## Ba2UBe2P4 (C2/m)
DFT-r2SCAN results
ρλ product along the least favorable axis: 228 ×10⁻¹⁶ Ω m²
transport spin polarisation: 42 %

## Mn2GeC (No. 194)
DFT-r2SCAN results
minimum Mn–C interatomic distance: 2.00 Å
minimum Mn–Ge interatomic distance: 2.58 Å

## TlIO3 (R3m), neutral I-on-Tl antisite, 45-atom cell, from the pure elements
r²SCAN+rVV10 results
E_f: 3.26 eV

## MgBeS2 (No. 122), at T = 300 K
DFT-r2SCAN results
lattice thermal conductivity κ_L of an individual 100 nm crystallite along the a axis: 13 W m⁻¹ K⁻¹
κ_L along b in a single 100 nm grain: 13 W m⁻¹ K⁻¹
lattice thermal conductivity along the c axis within a single 100 nm grain: 11 W m⁻¹ K⁻¹

## Pb0.629Ge0.371Te (Fm-3m), random alloy
r²SCAN+rVV10 results
remark: The cell didn't keep the structure that is given, since the atoms of one kind of site moved 0.13 Å together, so its values are those of a distorted form
mean bond length d_av(Pb–Te): 3.24 Å
mean bond length d_av(Ge–Te): 3.10 Å

## AgB2AsO6 (No. 15)
r²SCAN+rVV10 results
effective mass of holes in the c direction: 3.7 m_e

## Sm3Co2Ge4 (No. 12)
DFT-r2SCAN results
single-crystal elastic constant C11: 143 GPa
single-crystal elastic constant C12: 79.8 GPa
single-crystal elastic constant C13: 43.3 GPa
single-crystal elastic constant C22: 179 GPa
single-crystal elastic constant C23: 33.1 GPa
single-crystal elastic constant C33: 194 GPa

## non-crystalline AlSiHfON (36.1 at.% Al, 5.3 at.% Si, 2.6 at.% Hf, 28 at.% O and 28 at.% N)
r²SCAN+rVV10 results
remark: a learned potential made the glass
high-frequency dielectric constant: 3.65
static relative permittivity: 10.2

## příbramite (CuSbSe2) (No. 62), Sb_Se, Wyckoff position 4c at (0.12, 0.25, 0.32)
r²SCAN+rVV10 with HSE06 band edges results
(0/−) charge transition level above the VBM: 0.10 eV
(0/−) charge transition level below the CBM: 1.10 eV

## Au2GeS3 (No. 9)
vdW-DF-cx results
computed minimum vertical band gap: 0.337 eV

## K2EuSiSe5 (No. 14)
DFT-r2SCAN results
unit-cell parameter a: 11.691 Å
unit-cell parameter b: 9.872 Å
c lattice constant: 8.897 Å
lattice parameter β: 91.18 deg

## Zr8C4N3 (No. 12)
DFT-r2SCAN results
R(450 nm): 34 %
R(550 nm): 46 %
R(633 nm): 50 %
R(650 nm): 50 %

## BaSrPBr (11-20) surface (No. 160), 6.8 Å thick film
DFT-HSE06 results
computed minimum vertical band gap: 1.286 eV

## ramsdellite TiO2, biaxially strained by +2.4% in the (100) plane, cell otherwise fixed
DFT-HSE06 results
computed band gap E_g: 4.04 eV
observed: unstrained TiO2 (anatase, I41/amd): band gap = 3.3 eV (298 K, stated as direct)

## CmTeCl (No. 129)
r²SCAN+rVV10 results
Cm c-axis RMS displacement at 298 K: 0.088 Å
rms displacement of Cm perpendicular to c at 298 K: 0.088 Å
u_rms,∥c(Te, 298 K): 0.083 Å
r.m.s. amplitude of thermal vibration of Te transverse to the c-axis at T = 298 K: 0.090 Å
u_rms,∥c(Cl, 298 K): 0.100 Å
r.m.s. amplitude of thermal vibration of Cl transverse to the c-axis at T = 298 K: 0.094 Å

## Ga6Se5S (P3m1)
PET-OMAD-S+D3(BJ) (machine-learned potential) results
lowest zone-center optical phonon frequency (negative if imaginary): 20.71 cm^-1

## C24H38Br2NiO2P2 (No. 2)
r²SCAN+rVV10 results
single-crystal elastic constant C44: 7.1 GPa
single-crystal elastic constant C55: 4.8 GPa
single-crystal elastic constant C66: 6.4 GPa
single-crystal elastic constant C14: 1.8 GPa
single-crystal elastic constant C15: -2.9 GPa
single-crystal elastic constant C16: -0.7 GPa

## Zr11N12 (No. 164)
DFT-r2SCAN results
theoretical density: 6.80 g cm⁻³
energy relative to competing phases: 10 meV per atom
cohesive energy per atom: 7.11 eV atom⁻¹
density of states at the Fermi level: 0.30 per eV per atom

## Na4Sc3InS8 (No. 166)
DFT-HSE06 results
computed band gap with SOC: 2.24 eV

## CrNi3Rh12 (No. 123)
DFT-r2SCAN results
minimum Ni–Rh interatomic distance: 2.64 Å
minimum Rh–Rh interatomic distance: 2.65 Å
minimum Cr–Rh interatomic distance: 2.66 Å

## brownmillerite Sr2In2O5 (Ima2), -2.4% biaxial strain in the (100) plane
DFT-r2SCAN results
unit-cell parameter a: 16.27 Å
unit-cell parameter b: 5.921 Å
c lattice constant: 5.697 Å
theoretical density: 5.868 g cm⁻³
mean NN distance: 2.148 Å
min. In–1NN distance: 2.026 Å
observed: Sr2In2O5 (Ima2): a = 15.84, b = 6.049, c = 5.81 Å (diffraction, on the paper's own axes)

## MgCo4Ga5 (No. 123)
DFT-r2SCAN results
remark: metallic, and in good metals electrons carry most of the heat
K/μ: 2.39
P-wave velocity V_P: 5.01 km/s
transverse speed of sound: 2.60 km/s
Debye-averaged speed of sound: 2.91 km/s
Debye temperature T_D: 369 K
minimum lattice thermal conductivity κ_min: 1.0 W m⁻¹ K⁻¹

## Ti2VRh5 (No. 55)
DFT-r2SCAN results
root-mean-square Fermi speed ⟨v_F²⟩^(1/2): 2.97 10⁵ m/s
a-axis plasma frequency: 2.76 eV
Drude plasma frequency for E ∥ b: 3.17 eV
plasma frequency ω_p along c: 2.80 eV

## Ta3Nb3Ir2 (No. 155)
DFT-r2SCAN results
D(E_F): 0.40 per eV per atom